[lab-measured] Cs2CdSe2O6 (R-3m, hexagonal axes, Z = 3, 298 K, diffraction): cell volume = 611.3 Å³
[lab-measured] SmFeO3 (Pnma, 20 atoms per cell, diffraction): cell volume = 232.6 Å³
[lab-measured] CdV2O4 (spinel, Fd-3m, Z = 8): cell volume = 654 Å³
[lab-measured] Bi4S3 (R-3m, hexagonal axes, 21 atoms per cell, diffraction): cell volume = 584.5 Å³
[lab-measured] CeAuSb2 (tetragonal, SDW A phase, P4/nmm, Z = 2, single crystal, 1.7 K, time-of-flight neutron diffraction): cell volume = 199.3 Å³
[lab-measured] EuGaSn (P63/mmc, Z = 4, 292 K, diffraction): cell volume = 320.3 Å³
[lab-measured] Ga3Co (P42/mnm, 16 atoms per cell, powder X-ray diffraction with Si internal standard): cell volume = 251 Å³
[lab-measured] CH2O (P-1, Z = 12, 180 K, diffraction): cell volume = 378.7 Å³
[lab-measured] C7H7BO3 (Cc, Z = 4, 120 K, diffraction): cell volume = 690.9 Å³
[lab-measured] K5SnAs3 (P21/c, Z = 4, 293 K, diffraction): cell volume = 1163 Å³
[lab-measured] C8H16BrCuS4 (I4, 60 atoms per cell, 150 K, diffraction): cell volume = 629.3 Å³
[lab-measured] Si2N3H (Cmc21, Z = 4): cell volume = 239.7 Å³
[lab-measured] DyOBr (P4/nmm, Z = 2): cell volume = 122.9 Å³
[lab-measured] Sb2Te (trigonal, P-3m1, 9 atoms per cell): cell volume = 279.3 Å³
[lab-measured] C5H7Br (R3, hexagonal axes, 117 atoms per cell, 296 K, diffraction): cell volume = 1268 Å³
[lab-measured] PbF2 (β, fluorite, Fm-3m, Z = 4, 298 K): cell volume = 210.3 Å³
[lab-measured] ReH4NO4 (I41/a, 40 atoms per cell, 140 K, diffraction): cell volume = 447.1 Å³
[lab-measured] K3BiO3 (I-43m, Z = 8, single crystal, single-crystal X-ray diffraction): cell volume = 1226 Å³
[lab-measured] NbMnGe (hexagonal, P-62m, Z = 3): cell volume = 134.5 Å³
[lab-measured] Ho6Mn23 (Fm-3m, 116 atoms per cell, diffraction): cell volume = 1879 Å³
[lab-measured] ThCo3 (rhombohedral, R-3m, hexagonal axes, 36 atoms per cell): cell volume = 537.7 Å³
[lab-measured] CuSe2O5 (C2/c, Z = 4, 292 K, diffraction): cell volume = 447.1 Å³
[lab-measured] K2Hg(CN)4 (cubic, Fd-3m, 88 atoms per cell): cell volume = 2090 Å³
[lab-measured] GaP (zinc blende, F-43m, 8 atoms per cell): cell volume = 161.9 Å³